full-Heusler AlNi<sub>2</sub>Mn by DFT (PBEsol) -> average volume per atom 11.6 Å³ per atom
monoclinic gallium selenide GaSe<sub>2</sub> (space group Pm) by r2SCAN+rVV10 -> elastic constant C<sub>46</sub> -1.8 GPa
cubic scandium cobalt ruthenium silicide ScCoRuSi (space group F-43m) by r2SCAN meta-GGA -> interband ε<sub>2</sub> at 0.5 eV 19, interband ε<sub>2</sub> at 0.75 eV 18, interband ε<sub>2</sub> at 1 eV 34, interband ε<sub>2</sub> at 1.25 eV 32, interband ε<sub>2</sub> at 1.5 eV 30, interband ε<sub>2</sub> at 2 eV 19
orthorhombic calcium oxide CaO<sub>2</sub> (space group Pna2<sub>1</sub>), valence-band holes by r2SCAN+SOC (remark: The holes are so heavy that they may hop rather than move in bands, which the calculation assumes) -> S at carrier concentration 1e+18 cm⁻³ and T = 900 K 900 μV/K, S at carrier concentration 1e+19 cm⁻³ and T = 900 K 701 μV/K, S at carrier concentration 1e+20 cm⁻³ and T = 900 K 503 μV/K, S at carrier concentration 1e+21 cm⁻³ and T = 900 K 305 μV/K
monoclinic AlSb<sub>2</sub>S<sub>4</sub>Br (space group C2/m) by r2SCAN+rVV10 -> NN Al–S separation 2.41 angstrom, NN Sb–S separation 2.56 angstrom, NN Sb–Br separation 3.17 angstrom
CaZr4(PO4)6 (space group R-3) by r2SCAN shifted to the HSE06 gap -> refractive index in the long-wavelength limit 1.66, electronic dielectric constant 2.74, optical constant n at 589 nm 1.67, birefringence in the long-wavelength limit 0.008, 589 nm birefringence 0.008, Abbe's number 49
Ca4ZnO5 (space group I4) by a hybrid's calculation of manganese's light (HSE06 ΔSCF on r2SCAN+U's structure, scaled to measurement) -> emission energy E<sub>em</sub> of Mn²⁺ 1.814 eV
cubic MgZrPdCu intermetallic (space group F-43m) by DFT (PBEsol) -> C44 53.05 GPa, VRH Poisson's ratio 0.350, aggregate compressional wave velocity V<sub>P</sub> 4.955 km/s, aggregate shear-wave velocity V<sub>S</sub> 2.382 km/s, θ<sub>D</sub> from the mean sound velocity 313.7 K